## Cr2MnBaO8 (No. 164)
HSE06 results
max. abs. magnetic moment per Mn atom (within atomic spheres): 4.12 μB
max. abs. magnetic moment per Cr atom (within atomic spheres): 0.14 μB

## VPaTlO5 (No. 15)
HSE06 results
max. abs. magnetic moment per V atom (within atomic spheres): 0.71 μB

## Ce2HCl3 (No. 12)
HSE06 results
max. abs. magnetic moment per Ce atom (within atomic spheres): 1.09 μB

## VIrAgO6 (No. 163)
HSE06 results
max. abs. magnetic moment per Ir atom (within atomic spheres): 1.05 μB
max. abs. magnetic moment per O atom (within atomic spheres): 0.19 μB

## HfNaCl14 (No. 1)
HSE06 results
max. abs. magnetic moment per Cl atom (within atomic spheres): 0.45 μB

## Pr2CuO4 (Cmce)
HSE06 results
remark: 4f moments left out
max. abs. magnetic moment per Cu atom (within atomic spheres): 0.69 μB
measured: Pr2CuO4 (I4/mmm): ordered moment = 0.45 μB (single crystal, for Cu, 20 K, single-crystal neutron diffraction)

## C3H10Cu2N14 (P-1)
HSE06 results
max. abs. magnetic moment per Cu atom (within atomic spheres): 0.68 μB

## Co4YBaO7 (No. 36)
HSE06 results
max. abs. magnetic moment per Co atom (within atomic spheres): 2.86 μB
max. abs. magnetic moment per O atom (within atomic spheres): 0.14 μB
measured: Co4YBaO7 (orthorhombic Pbn2_1, Pna21): ordered moment = 2.19 μB (for Co, 2 K, Co in kagome layers, neutron diffraction)

## FeHCl4 (No. 11)
HSE06 results
max. abs. magnetic moment per Fe atom (within atomic spheres): 3.87 μB
max. abs. magnetic moment per Cl atom (within atomic spheres): 0.20 μB

## TiCr7O12 (No. 1)
HSE06 results
max. abs. magnetic moment per Cr atom (within atomic spheres): 2.45 μB
max. abs. magnetic moment per Ti atom (within atomic spheres): 0.64 μB

## Nd2CuS2O14Te2 (No. 2)
HSE06 results
remark: 4f moments left out
max. abs. magnetic moment per Cu atom (within atomic spheres): 0.76 μB

## In2CoO4 (No. 227)
HSE06 results
max. abs. magnetic moment per Co atom (within atomic spheres): 2.58 μB